Calculated properties

* C<sub>6</sub>H<sub>4</sub>ClCu<sub>2</sub>N<sub>5</sub> (space group Cc): r2SCAN+rVV10 shifted to the HSE06 gap theoretical blueshift of the absorption onset from the bandgap 0.13 eV, direct absorption edge (α = 10 μm⁻¹) 3.40 eV, direct-transition absorption coefficient α(589 nm) 0.00 per μm, photovoltaic efficiency limit of a 0.5 μm film from direct optical transitions 10.5 %
* Mg<sub>2</sub>MnO<sub>6</sub>Sn (space group R3), temp. 300 K: r2SCAN+U cutoff frequency for 50% of the phonon heat transport 83 cm-1, cutoff frequency for 90% of the phonon heat transport 198 cm-1
* CdPSbSn (space group Cc), substitutional Nb impurity at the Sn site, under the most favorable growth conditions for the defect: r2SCAN+rVV10 with HSE06 band edges E<sub>form</sub> (E<sub>F</sub> at midgap) 2.64 eV
* Mo<sub>2</sub>N<sub>4</sub>TaW (space group Amm2): DFT (PBEsol) ρ(300 K) 38.6 μΩ·cm
* InSnSbSe (space group R3m): HSE06 hybrid DFT theoretical energy band gap 0.00 eV
* post-perovskite CaO<sub>3</sub>Pt, (130)-oriented surface: r2SCAN meta-GGA surface energy per unit area 1.44 J/m²
* BeMgTe<sub>2</sub> (space group I-42d): HSE06 hybrid DFT theoretical energy band gap 2.87 eV
* BaCaCuF<sub>7</sub> (space group P2<sub>1</sub>/c): r2SCAN meta-GGA electron DOS effective mass 16 m0, conduction band effective density of states N<sub>c</sub> at 300 K 1.6e+21 cm⁻³, energy separation to the next conduction band of the same spin 0.00 eV, valence-band hole effective mass 21 m0, density of states effective mass of holes 14 m0, effective density of states at the valence band edge at 300 K 1.3e+21 cm⁻³
* Cs<sub>2</sub>S<sub>6</sub>Sb<sub>2</sub>U (space group C2/m): r2SCAN+rVV10 cell volume per atom 33.5 Å³/atom
* Sr3Cu4Si4 (space group Immm): r2SCAN meta-GGA intraband plasma frequency 3.89 eV, RMS Fermi velocity 5.25 ×10⁵ m/s, electrical resistivity times electron MFP 17.7 ×10⁻¹⁶ Ω m², minimum unscreened plasma frequency 3.14 eV, maximum plasma frequency 4.51 eV, product of bulk resistivity and mean free path (ρ<sub>0λ</sub>) along the optimal axis 13.9 ×10⁻¹⁶ Ω m²
* RbLaSeTe (space group R3m): r2SCAN meta-GGA lowest optical phonon frequency at Γ (imaginary shown as negative) 63.54 cm-1, κ<sub>l</sub>,avg (300 K) 1.964 W/m·K, 300 K lattice thermal conductivity (LTC) transverse to the c axis 2.349 W/m·K, κ<sub>L</sub>,c(300 K) 1.195 W/m·K, mean phonon thermal conductivity κ<sub>ph</sub> at 300 K, excluding phonon-isotope scattering 1.985 W/m·K
* 2D heterostructure lanthanum oxyiodide/phosphorene: HSE06 with r2SCAN's spin-orbit shift theoretical energy gap of the bottom layer 1.55 eV, theoretical energy gap of the top layer 4.50 eV
* AgBPd<sub>3</sub> (space group Pm-3m): r2SCAN meta-GGA V<sub>zz</sub>(Pd) 0.62 ×10²¹ V/m², EFG asymmetry parameter η at the Pd site 0.00, Pd quadrupolar coupling magnitude 9.96 MHz, position of the highest-frequency peak in the palladium NQR spectrum 2.99 MHz, V<sub>zz</sub>(Ag) 0.00 ×10²¹ V/m², V<sub>zz</sub>(B) 0.00 ×10²¹ V/m²
* IrN<sub>6</sub>Na<sub>3</sub>O<sub>12</sub> (space group R-3m): r2SCAN meta-GGA (remark: without LO-TO splitting) top zone-centre optical mode 1493 cm-1
* CSY<sub>2</sub> (space group C2/m), (001)-oriented surface: r2SCAN meta-GGA vacuum work function 3.29 eV
* Y3Mg3CuAgAu (space group P-6): r2SCAN meta-GGA ⟨V<sub>Bader</sub>⟩(Y) 17.9 Å³, ⟨V<sub>Bader</sub>⟩(Mg) 9.1 Å³, ⟨V<sub>Bader</sub>⟩(Cu) 41.0 Å³, ⟨V<sub>Bader</sub>⟩(Ag) 39.2 Å³, ⟨V<sub>Bader</sub>⟩(Au) 41.1 Å³
* O<sub>8</sub>Ru<sub>2</sub>Tl (space group C2/m): r2SCAN meta-GGA worst-axis ρ<sub>0λ</sub> 73.9 ×10⁻¹⁶ Ω m², spin polarization of the current 99 %
* Se<sub>2</sub>W (space group P-6m2), pressure: 2 GPa: DD-r2SCANH theoretical energy band gap 1.76 eV [measured: Se2W (P-6m2): optical gap = 1.74 eV (film, 1 layer, 0 K, photoluminescence of the neutral exciton)]
* Pt<sub>3</sub>Zn<sub>8</sub> (space group C2/m): r2SCAN meta-GGA elastic constant C<sub>11</sub> 232 GPa, elastic constant C<sub>12</sub> 122 GPa, elastic constant C<sub>13</sub> 98.9 GPa, elastic constant C<sub>22</sub> 200 GPa, elastic constant C<sub>23</sub> 143 GPa, elastic constant C<sub>33</sub> 217 GPa
* Ca<sub>2</sub>O<sub>8</sub>Sn<sub>3</sub> (space group C2/m): r2SCAN meta-GGA cell volume per atom 12.6 Å³/atom
* Al<sub>4</sub>O<sub>7</sub>Sr (space group C2/c): r2SCAN meta-GGA electron-phonon contribution to the band gap temperature coefficient at 300 K (fixed lattice) -1.02 meV/K, fixed-lattice el-ph contribution to ΔE<sub>g</sub>(ZPR) -708 meV, explicit electron-phonon contribution to the E<sub>g</sub> shift at 300 K (zero-point plus thermal) -882 meV
* Ba3SiO5 (space group I4/mcm), O 1s core level, reference: IrO2, in space group 136: r2SCAN meta-GGA E<sub>B</sub> measured from E<sub>VBM</sub> 528.72 eV, core-level binding energy shift -1.28 eV, initial-state BE shift -3.20 eV, screening correction to the initial-state core-level shift 1.93 eV
* FeO<sub>4</sub>PaRb (space group Imma): r2SCAN+U magnetic moment per atom 0.00 μ_B/atom
* NaRhSe<sub>2</sub> (space group P-3m1): r2SCAN meta-GGA elastic constant C<sub>11</sub> 132 GPa, elastic constant C<sub>12</sub> 46.2 GPa, elastic constant C<sub>13</sub> 35.9 GPa, elastic constant C<sub>33</sub> 78.1 GPa, elastic constant C<sub>44</sub> 28.1 GPa, elastic constant C<sub>14</sub> -1.0 GPa
* BaCu<sub>4</sub>FeLa<sub>4</sub>O<sub>13</sub> (space group P4/m): r2SCAN+U cell volume per atom 12.6 Å³/atom
* Mo<sub>5</sub>S<sub>3</sub>Se<sub>7</sub> (space group Cm), two-dimensional (2D) nanosheet, number of layers: 1: PET-OMAD-S+D3(BJ) (machine-learned potential) cleaving energy 0.85 J/m²
* KMgH3 (space group Pm-3m): r2SCAN meta-GGA effective longitudinal optical phonon frequency 127 meV
* AlLa<sub>4</sub>Rh (space group F-43m): r2SCAN meta-GGA shortest Al–Al bond length 2.89 angstrom, La–Rh nearest-neighbor distance 2.90 angstrom, La–Al nearest-neighbor distance 3.51 angstrom
* PdS2 (space group C2/m), electrons: r2SCAN with spin–orbit coupling (remark: The undoped crystal's own electrons and holes change the coefficient by 10 μV/K or more up to 10¹⁹ per cm³ at 300 K, up to 10²⁰ at 600 K and up to 10²⁰ at 900 K, and the second set's often at heavier doping and lower temperature too. Those values hang on the gap, and on giving electrons and holes the same relaxation time. r2SCAN usually makes a gap too narrow. HSE06 gives these bands a gap of 0.84 eV) Seebeck coefficient S at T = 600 K and doping concentration 1e+18 cm⁻³ -76 μV K⁻¹, Seebeck coefficient S at T = 600 K and doping concentration 1e+19 cm⁻³ -123 μV K⁻¹, Seebeck coefficient S at T = 600 K and doping concentration 1e+20 cm⁻³ -234 μV K⁻¹, Seebeck coefficient S at T = 600 K and doping concentration 1e+21 cm⁻³ -112 μV K⁻¹
* AlBa<sub>2</sub>S<sub>6</sub>Ta (space group R-3m): r2SCAN meta-GGA V<sub>zz</sub>(Ta) -2.61 ×10²¹ V/m², EFG asymmetry parameter η at the Ta site 0.00, Ta quadrupolar coupling magnitude 200 MHz, position of the highest-frequency peak in the tantalum NQR spectrum 42.9 MHz
* Pd<sub>3</sub>Ti<sub>2</sub>Zn<sub>6</sub>Zr (space group Imm2): DFT (PBEsol) polycrystalline longitudinal sound velocity 4.767 km/s, isotropic aggregate V<sub>S</sub> 2.074 km/s, Debye characteristic temperature from elastic data 284.4 K
* rutile HfO<sub>2</sub> (space group P4<sub>2</sub>/mnm): HSE06 hybrid DFT theoretical energy band gap 5.65 eV [measured: HfO2 (phase not stated): band gap = 5.8 eV (approximate value)]